{"compound": "HfTi2N3", "space_group": "I4/mmm", "method": "r2SCAN", "remark": "without LO-TO splitting", "highest phonon wavenumber at q = 0 (without LO–TO splitting) [1/cm]": 617}
{"compound": "Zr2RuSi", "space_group": "P63/mmc", "method": "PET-MAD-S 1.6 (machine-learned potential)", "remark": "without LO-TO splitting", "highest phonon wavenumber at q = 0 (without LO–TO splitting) [1/cm]": 392}
{"compound": "VMo3N4", "space_group": "P-6m2", "method": "PET-OMAD-S (machine-learned potential)", "remark": "without LO-TO splitting", "highest phonon wavenumber at q = 0 (without LO–TO splitting) [1/cm]": 600}
{"compound": "Ba2B6O9(OH)4", "space_group": "P21", "method": "r2SCAN", "remark": "without LO-TO splitting", "highest phonon wavenumber at q = 0 (without LO–TO splitting) [1/cm]": 3695}
{"compound": "lithium hexafluorostannate (Li2SnF6)", "space_group": "P-31m", "method": "r2SCAN", "remark": "without LO-TO splitting", "highest phonon wavenumber at q = 0 (without LO–TO splitting) [1/cm]": 572}
{"compound": "rock-salt CaTe", "space_group": "Fm-3m", "system": "at 4 GPa", "method": "PBEsol", "remark": "without LO-TO splitting", "highest phonon wavenumber at q = 0 (without LO–TO splitting) [1/cm]": 192}
{"compound": "Pb2SnSe3", "space_group": "I4/mmm", "method": "PBEsol", "remark": "without LO-TO splitting", "highest phonon wavenumber at q = 0 (without LO–TO splitting) [1/cm]": 126}
{"compound": "B2 TiRu", "space_group": "Pm-3m", "method": "PBEsol", "remark": "without LO-TO splitting", "highest phonon wavenumber at q = 0 (without LO–TO splitting) [1/cm]": 231}
{"compound": "HgBeS2", "space_group": "R3m", "method": "PBEsol", "remark": "without LO-TO splitting", "highest phonon wavenumber at q = 0 (without LO–TO splitting) [1/cm]": 588}
{"compound": "ordered GaAs0.75Sb0.25", "space_group": "I-42m", "method": "PET-OMAD-S (machine-learned potential)", "remark": "without LO-TO splitting", "highest phonon wavenumber at q = 0 (without LO–TO splitting) [1/cm]": 252}
{"compound": "B2 PdCu", "space_group": "Pm-3m", "system": "+2% axial strain along [110] at fixed cross-section", "method": "MEAM (force field)", "remark": "without LO-TO splitting", "highest phonon wavenumber at q = 0 (without LO–TO splitting) [1/cm]": 177}
{"compound": "frankdicksonite (barium difluoride)", "system": "P = 2.5 GPa", "lab value": "BaF2 (fluorite, Fm-3m) at ambient pressure: highest zone-centre phonon = 240.9 cm⁻¹ (single crystal, 300 K, Raman spectroscopy)", "method": "PBEsol", "remark": "without LO-TO splitting", "highest phonon wavenumber at q = 0 (without LO–TO splitting) [1/cm]": 261}
{"compound": "CsKTeS2", "space_group": "Cmc2_1", "method": "r2SCAN+rVV10", "remark": "without LO-TO splitting", "highest phonon wavenumber at q = 0 (without LO–TO splitting) [1/cm]": 345}
{"compound": "half-Heusler titanium cobalt antimonide", "lab value": "highest zone-centre phonon = 264 cm⁻¹ (half-Heusler, 300 K, Raman spectroscopy)", "method": "r2SCAN", "remark": "without LO-TO splitting", "highest phonon wavenumber at q = 0 (without LO–TO splitting) [1/cm]": 262}
{"compound": "TaAg3", "space_group": "Pm-3m", "method": "EAM (force field)", "remark": "without LO-TO splitting", "highest phonon wavenumber at q = 0 (without LO–TO splitting) [1/cm]": 183}
{"compound": "Na2TiMoO6", "space_group": "R3", "method": "HSE06", "remark": "without LO-TO splitting", "highest phonon wavenumber at q = 0 (without LO–TO splitting) [1/cm]": 854}
{"compound": "rock-salt BaSe", "space_group": "Fm-3m", "lab value": "highest zone-centre phonon = 100 cm⁻¹ (infrared reflection TO mode)", "method": "LDA", "remark": "without LO-TO splitting", "highest phonon wavenumber at q = 0 (without LO–TO splitting) [1/cm]": 112}
{"compound": "wurtzite AlN", "space_group": "P63mc", "system": "at 1.5 GPa", "lab value": "AlN (F-43m): highest zone-centre phonon = 646 cm⁻¹ (film, infrared spectroscopic ellipsometry)", "method": "PBEsol", "remark": "without LO-TO splitting", "highest phonon wavenumber at q = 0 (without LO–TO splitting) [1/cm]": 721}
{"compound": "SrSi2", "space_group": "R-3m", "method": "r2SCAN", "remark": "without LO-TO splitting", "highest phonon wavenumber at q = 0 (without LO–TO splitting) [1/cm]": 403}
{"compound": "B2 CoAl", "space_group": "Pm-3m", "method": "PBEsol", "remark": "without LO-TO splitting", "highest phonon wavenumber at q = 0 (without LO–TO splitting) [1/cm]": 341}
{"compound": "tricalcium magnesium disilicate (Ca3MgSi2O8)", "space_group": "P2_1/c", "method": "r2SCAN", "remark": "without LO-TO splitting", "highest phonon wavenumber at q = 0 (without LO–TO splitting) [1/cm]": 1075}
{"compound": "sodium hexafluorophosphate (NaPF6)", "space_group": "Fm-3m", "system": "(001)-plane biaxial strain: +4.5%", "method": "PBEsol", "remark": "without LO-TO splitting", "highest phonon wavenumber at q = 0 (without LO–TO splitting) [1/cm]": 805}
{"compound": "D022 vanadium trialuminide", "system": "uniaxial strain ε = -1.6% along [110]", "method": "PBEsol", "remark": "without LO-TO splitting", "highest phonon wavenumber at q = 0 (without LO–TO splitting) [1/cm]": 420}
{"compound": "Ni3Si", "space_group": "Pm-3m", "system": "+1.6% uniaxial strain along [111]", "method": "PBEsol", "remark": "without LO-TO splitting", "highest phonon wavenumber at q = 0 (without LO–TO splitting) [1/cm]": 336}